DFT results

compound, space group, system, method, remark, theoretical band gap [eV], experiment
marcasite-type iron diselenide, -, -, HSE06, -, 1.5, band gap = 0.9 eV
tetragonal Li₂PbSiO₄, "I4̄2m, #121", -, HSE06, -, 4.4, -
rhombohedral Ir₂P₃H₉, "R32, #155", -, HSE06, -, 2.4, -
trigonal MgMn₂Bi₂, "P3̄m1, #164", -, HSE06, -, 0.3, -
hcp hafnium, "P6₃/mmc, #194", +4.5% shear deformation between [0001] and [112̄0], PBE, -, 0.0, "unstrained Hf (hcp, P63/mmc): band gap = 0 eV (a metal, no gap)"
epsilon-zirconium dihydride, -, 4 GPa, PBEsol, -, 0.0, -
trigonal Tl₂LiInCl₆, "P3̄m1, #164", under uniaxial strain of +1% in the [0001] direction, HSE06@PBE, -, 4.9, -
cubic NaSrHfSbO₆, "F4̄3m, #216", -, HSE06, -, 5.5, -
tetragonal LuNi₂B₂C (lutetium nickel borocarbide), "I4/mmm, #139", -, PBEsol, -, 0.0, "band gap = 0 eV (a metal, no gap)"
TiRh2In, Fm-3m, on the lattice of TiCu2In, WC, -, 0.0, -
CsLi3Cd2Se4, P-3m1, -, HSE06, -, 2.1, -
monoclinic V₃Te₄, "C2/m, #12", constrained to the V₃Se₄ lattice, r2SCAN, -, 0.0, -
monoclinic TlAlSiTe₄, "P2, #3", -, HSEsol, -, 0.9, -
monoclinic NiAs₂ (nickel diarsenide), "C2/c, #15", under uniaxial strain of +3% in the [001] direction, GW (G₀W₀@PBE), "doubtful: the step to a band edge, which was taken from another method's bands, may not hold here", 0.2, "unstrained NiAs2 (β, rammelsbergite, marcasite type, Pnnm): band gap = 0.05 eV (ceramic, thermal gap, approximate, from data at 400-500 K, resistivity vs temperature)"
tetragonal InBN₂, "P4̄m2, #115", -, HSE06@PBE, -, 2.0, -
cubic ZnIn₂O₄ (zinc indate), "Fd3̄m, #227", constrained to the ZnGa₂O₄ lattice, HSE06@PBE, -, 4.0, -
tetragonal Lu₃BiV₄O₁₆, "P4̄m2, #115", -, HSE06, -, 3.7, -
Pb2SnS2Se, P-3m1, -, revPBE, -, 0.0, -
tetragonal YNbGe, "P4/nmm, #129", -, r2SCAN, -, 0.0, -
NaBaAlH6, F-43m, -, DD-r2SCANH with spin-orbit coupling, -, 5.0, -
hexagonal HfTaNb₂N₄, "P6̄m2, #187", -, r2SCAN, -, 0.0, -
orthorhombic LiBeB₂N₃, "Cmcm, #63", -, r2SCAN+rVV10, -, 4.0, -
cubic ZrSiO₄ (zirconium silicate), "F4̄3m, #216", -, GLLB-SC, -, 9.0, "ZrSiO4 (body-centred tetragonal, I41/amd): band gap = 6.5 eV (approximate experimental value)"
Na8Se3S, R-3m, -, r2SCAN, -, 2.7, -